First-principles data

1. Ti2W (I4/mmm, no. 139): r2SCAN net magnetic moment 0.35 μB per atom
2. La2Bi2Ti3O12 (Fmm2, no. 42), conduction-band electrons: r2SCAN with spin–orbit coupling highest power factor over relaxation time (with a coefficient of at least 100 microvolt per K, 300 K) 3.5 ×10¹⁰ W/(m K² s), highest power factor over relaxation time (with a coefficient of at least 100 microvolt per K, 600 K) 7.3 ×10¹⁰ W/(m K² s), highest power factor over relaxation time (with a coefficient of at least 100 microvolt per K, 900 K) 21 ×10¹⁰ W/(m K² s)
3. Au3Pt (I4/mmm, no. 139): LDA volume 16.2 Å³ per atom
4. HfMnGa5 (P4/mmm, no. 123): r2SCAN states at the Fermi level 0.27 per eV per atom
5. VNiIr2 (R-3m, no. 166): r2SCAN with spin–orbit coupling orbital moments (spins along c, Ir) 0.001 μB, orbital moments (spins along a, Ir) 0.002 μB
6. Ce5ZrN6 (C2/m, no. 12): r2SCAN magnetisation 0.21 T, spin polarisation at Fermi level 57 %
7. tetragonal HgCdTe2(001) [zincblende (100)]/chalcopyrite silver indium telluride (001) heterojunction: HSE06 (remark: not checked against measurements) valence offset (film less substrate) -0.19 eV, conduction offset (film less substrate) -0.53 eV
8. lead monoxide (Aem2, no. 39): r2SCAN+rVV10 volume 18.7 Å³ per atom [observed: PbO (P4/nmm): volume = 19.64 Å³/atom (2 K, diffraction)]
9. rock salt rubidium chloride, neutral vacant chlorine site, neutral charge state, unpaired electrons: 1: RPA+ on HSE06's orbitals (remark: this method missed its lab check) formation energy (against half a free Cl2 molecule) 4.89 eV
10. Tm2O2(CN2) (P-3m1, no. 164), at 600 K: r2SCAN lattice thermal conductivity within one 100 nm grain (a) 3.8 W/(m K), lattice thermal conductivity within one 100 nm grain (b) 3.8 W/(m K), lattice thermal conductivity within one 100 nm grain (c) 2.6 W/(m K)
11. diindium triselenide (I41md, no. 109): r2SCAN+rVV10 bulk modulus 19 GPa [observed: In2Se3 (beta' (monoclinic, layered), C2/m): bulk modulus = 41.7 GPa (powder, synchrotron XRD in diamond anvil cell)]
12. ordered Mg0.5Hg0.25Zn0.25S (I-42m, no. 121): r2SCAN elastic constant (C11) 82.0 GPa, elastic constant (C12) 56.2 GPa, elastic constant (C13) 54.5 GPa, elastic constant (C33) 77.1 GPa, elastic constant (C44) 31.6 GPa, elastic constant (C66) 33.3 GPa
13. CoPaF6 (R-3): r2SCAN+U site moments (Co) 2.65 μB, site moments (Pa) 0.81 μB
14. CsK2Ho(PO4)2 (P-3m1), Mg on Ho's site: r2SCAN with HSE06 band edges (remark: further charges may be stable; 4f levels left out) transition level above valence band (0/-1) 1.81 eV, transition level below conduction band (0/-1) 5.00 eV
15. CrMnFeAl (R3m, no. 160): r2SCAN (remark: metallic, and in good metals electrons carry most of the heat) bulk over shear modulus 1.71, longitudinal sound speed 5.49 km/s, transverse sound speed 3.15 km/s, mean sound speed 3.50 km/s, Debye temperature 444 K, minimum lattice thermal conductivity 1.2 W/(m K)
16. Nb2PtAu2 (Immm, no. 71): r2SCAN elastic constant (C11) 317 GPa, elastic constant (C12) 175 GPa, elastic constant (C13) 105 GPa, elastic constant (C22) 318 GPa, elastic constant (C23) 161 GPa, elastic constant (C33) 334 GPa